{"formula": "Cu2Ga2Te3S", "sg": "Cm", "xc": "r2SCAN+rVV10", "density [g/cm^3]": 5.73, "signed distance to the hull of all other phases (positive above) [meV/atom]": 53, "cohesive energy (E_coh) [eV per atom]": 3.48}
{"formula": "GePS", "sg": "P2221", "xc": "HSE06", "calculated bandgap energy [eV]": 2.53}
{"formula": "CaAlSnH", "sg": "P3m1", "xc": "r2SCAN+rVV10, averaged at 300 K", "average hole effective mass [mₑ]": 0.23}
{"formula": "TlAlCr2O8", "sg": "C2/m", "xc": "r2SCAN", "net magnetic moment μ [μB per atom]": 0.00}
{"formula": "cation-ordered wurtzite Zn3WN4", "xc": "PBEsol+U", "calculated bandgap energy [eV]": 2.80, "observed": "band gap = 4.0 eV (powder, diffuse reflectance)"}
{"formula": "Ta2WMo2", "sg": "Cm", "case": "(010) surface, 4.5 Å film", "xc": "PET-OMat-S (machine-learned potential)", "surface energy γ [J m⁻²]": 2.67}
{"formula": "Na2RuVO6", "sg": "P1", "xc": "r2SCAN", "density [g/cm^3]": 4.55, "signed distance to the hull of all other phases (positive above) [meV/atom]": 77, "cohesive energy (E_coh) [eV per atom]": 4.90}
{"formula": "Zn(OH)2", "sg": "P212121", "xc": "r2SCAN+D4", "mean atomic volume [Å^3/atom]": 10.3, "observed": "volume = 10.72 Å³/atom (298 K, diffraction)"}
{"formula": "KBOS", "sg": "Cmc21", "xc": "r2SCAN+rVV10", "mean atomic volume [Å^3/atom]": 19.9}
{"formula": "WOs3Ir", "sg": "P21/m", "xc": "r2SCAN", "density [g/cm^3]": 21.89, "cohesive energy (E_coh) [eV per atom]": 8.04, "D(E_F) [per eV per atom]": 0.53}
{"formula": "NaInO2", "sg": "R-3m", "xc": "a calculation of effective masses (r2SCAN on HSE06's structure, without spin-orbit coupling)", "⟨m_h*⟩ (r²SCAN) [mₑ]": 2.94, "m*_DOS,e [mₑ]": 0.30, "electron effective mass in the lightest direction [mₑ]": 0.29, "heaviest principal electron mass [mₑ]": 0.36, "CB to CB+1 separation ΔE at the CBM k-point [eV]": 3.98, "density of states effective mass of holes m_dh [mₑ]": 11.23}
{"formula": "K4ZnP2", "sg": "R-3m", "xc": "PBEsol", "arithmetic mean of the Voigt and Reuss shear moduli [GPa]": 8.94, "E_VRH [GPa]": 23.08, "C11 [GPa]": 33.35, "C12 [GPa]": 11.04, "C13 [GPa]": 8.06}
{"formula": "α-quartz SiO2", "sg": "P3121", "case": "+2.4% biaxial strain in the (0001) plane", "xc": "PET-OMAD-S (machine-learned potential)", "directionally averaged lattice thermal conductivity κ_L at 300 K [W/(m K)]": 3.834, "lattice thermal conductivity κ_⊥ (normal to c) at 300 K [W/(m K)]": 3.347, "c-axis κ_lat at 300 K [W/(m K)]": 4.809, "orientation-averaged phonon thermal conductivity at 300 K for isotopically pure material [W/(m K)]": 3.841, "observed": "unstrained SiO2 (low quartz, P3121): thermal conductivity = 10 W/(m K) (single crystal, along c, 298 K); unstrained SiO2 (low-quartz, P3121): thermal conductivity = 7.6 W/(m K) (298 K, average over crystal directions); unstrained SiO2 (quartz, P3121): thermal conductivity = 6.23 W/(m K) (single crystal, in the basal plane, 300 K)"}
{"formula": "ScOF", "sg": "P21/m", "xc": "PBE0", "PBE0 band gap [eV]": 7.17}
{"formula": "BePdS2", "sg": "P-4m2", "xc": "r2SCAN", "mean atomic volume [Å^3/atom]": 16.6}
{"formula": "cristobalite-type BAsO4", "case": "at 10 GPa", "xc": "LDA", "mean atomic volume [Å^3/atom]": 9.6, "observed": "BAsO4 (I-4) at ambient pressure: volume = 11.26 Å³/atom (diffraction)"}